Task: estimate the PBE0 result for PrLuSe3 [Cmcm] (remark: 4f levels left out).
Answer: calculated Eg 1.80 eV
Experiment gives it a band gap of 1.56 eV (powder, diffuse reflectance).

Q: What does DFT-r2SCAN give for SrTaO₂N (strontium tantalum oxynitride) [Pmn2₁]?
A: The calculated direct gap Eg,dir with spin-orbit coupling included is 1.43 eV.
As measured, SrTaO2N (perovskite, I4/mcm) has an optical gap of 2.1 eV (powder, from absorption onset wavelength, diffuse reflectance).

Task: estimate the r2SCAN+rVV10 result for the monoclinic ZrO₂ (110)/wurtzite-derived Mg₂PN₃ (100) interface.
Answer: work of separation 1.63 J/m^2, minimum atom–atom distance between film and substrate 2.02 Å and interface dipole 0.518 eV

Q: What does r2SCAN+rVV10 give for a substitutional Ni impurity at the Si site in SiTe (silicon monotelluride) [R3̄m] (substituted fraction x = 1/14)?
A: The a-axis length is 3.803 Å, the c is 24.16 Å, the ⟨dNN⟩ (dopant site, 6-fold coordination) is 2.458 Å and the change in average atomic volume is -2.016 %.

Task: estimate the DFT-r2SCAN result for PdAu₂Sn₄ [R3̄m].
Answer: unscreened Drude ħω_p 6.26 eV, minimum Drude plasma frequency over polarization directions 5.64 eV, lowest-energy plasmon 13.11 eV, plasmonic quality factor −ε1/ε2 at 633 nm 0.56, αs (opaque sample) 26 % and visible light transmittance of a 10 nm film 18 %

Q: What does r2SCAN+rVV10 give for Mn₃FePb₂F₁₂ [C2]?
A: The mean atomic volume is 15.1 Å³ per atom.

Q: What does DFT-r2SCAN give for KAm₂NbO₆ [C2/m]?
A: The magnitude of CQ(Nb) is 66.6 MHz and the max. NQR freq. (Nb) is 11.1 MHz.

Q: What does HSE06+SOC give for conduction-band electrons in Mg₃Nb₂O₈ [C2/m]?
A: The thermopower at 300 K for a doping level of 1e+18 cm⁻³ is -666 uV/K, the thermopower at 300 K for a doping level of 1e+19 cm⁻³ is -469 uV/K, the thermopower at 300 K for a doping level of 1e+20 cm⁻³ is -280 uV/K and the thermopower at 300 K for a doping level of 1e+21 cm⁻³ is -133 uV/K.

Task: estimate the DFT-r2SCAN result for BaAg₆O₄ [Pnna].
Answer: vibrational Helmholtz energy A_vib at 50 K 35 meV per atom, vibrational Helmholtz energy A_vib at 100 K 29 meV per atom, vibrational Helmholtz energy A_vib at 200 K 4 meV per atom, vibrational Helmholtz energy A_vib at 298 K -30 meV per atom, vibrational Helmholtz energy A_vib at 600 K -176 meV per atom and vibrational Helmholtz energy A_vib at 1000 K -427 meV per atom

Q: What does r2SCAN+U give for RbFeP₂O₇ (rubidium iron pyrophosphate) [P2₁/c]?
A: The ΔE_hull is 0.0 meV per atom and the theoretical density is 3.47 g/cm³.

Q: What does DFT-r2SCAN give for Mg₃InGa₇ [Cmcm]?
A: The unscreened Drude ħω_p is 4.64 eV, the minimum Drude plasma frequency over polarization directions is 3.47 eV, the lowest-energy plasmon is 13.07 eV, the plasmonic quality factor −ε1/ε2 at 633 nm is 0.63, the αs (opaque sample) is 24 % and the visible light transmittance of a 10 nm film is 11 %.

Task: estimate the DFT-HSE06 result for Cu₃MgScSe₄ [P4̄3m].
Answer: calculated Eg 2.42 eV

Q: What does r2SCAN+U and HSE06 give for RbVOF3 [Pbam]?
A: The electronic part of the relative permittivity (εel) is 2.29, the ionic part of the relative permittivity is 4.17, the refractive index is 1.51, the Δn is 0.040, the normal-incidence reflectance below the band gap is 0.042 and the high-frequency polarizability α∞ is 6.92 Å³ per formula unit.

Task: estimate the r2SCAN+U result for CrF₃ (chromium(III) fluoride) [R3̄c].
Answer: rms atomic displacement of chromium per Cartesian direction at 0 K 0.037 Å and rms atomic displacement of fluorine per Cartesian direction at 0 K 0.059 Å

Task: estimate the DFT-HSE06 result for Tb3In5S12 [P21/m] (remark: 4f levels left out).
Answer: calculated Eg 2.42 eV

Task: estimate the r2SCAN+U result for Na₂MnF₄ [Pbam].
Answer: average manganese spin moment with its induced spin polarisation included 5 μ_B